Computed values

CoSi3P3 [P21] | GW (G0W0 from r2SCAN) | computed lowest direct bandgap 1.81 eV | Z factor at the valence band edge 0.71 | quasiparticle weight at the conduction band minimum 0.75; vs experiment: smallest direct gap 1.63 eV (powder, diffuse reflectance)
C6H5CuOS [P212121] | r2SCAN+rVV10 | m_e* along b 0.58 mₑ | electron effective mass along [100] 1.3 mₑ